First-principles data

## Cd2AsCl [P3m1]
r2SCAN meta-GGA results
remark: doubtful: it includes the strain energy of another functional's geometry
ΔEf: -0.5 eV per atom

## strontium titanate [R-3]
r2SCAN+rVV10 results
ΔEf: -3.4 eV per atom
experiment: SrTiO3 (perovskite, Pm-3m): formation enthalpy -1653 kJ/mol (galvanic cell measurements)

## B3PS3 [C222_1]
r2SCAN meta-GGA results
ΔEf: -0.4 eV per atom

## V2SnC MAX phase
DFT (PBE) results
ΔEf: -0.3 eV per atom

## TlAuO3 [Pnma]
r2SCAN meta-GGA results
ΔEf: -0.5 eV per atom

## La3Cu3As4 [C2/m]
r2SCAN+rVV10 results
ΔEf: -1.1 eV per atom

## GdAgSn [P6_3mc]
r2SCAN meta-GGA results
ΔEf: -0.6 eV per atom

## Cs2Co2O5 [Cccm]
r2SCAN+rVV10 results
ΔEf: -1.3 eV per atom

## CaGa2Te4 [I422]
r2SCAN meta-GGA results
ΔEf: -0.8 eV per atom

## Lu5YNiCu3 [P4mm]
r2SCAN meta-GGA results
ΔEf: -0.2 eV per atom

## sodium tantalate [Imma]
r2SCAN+rVV10 results
ΔEf: -2.9 eV per atom
experiment: NaTaO3 (orthorhombic perovskite, Pnma): formation enthalpy -1378 kJ/mol (powder, 298 K, oxide melt solution calorimetry with thermochemical cycle)

## MgCr2VS6 [R-3]
r2SCAN+rVV10 results
ΔEf: -1.1 eV per atom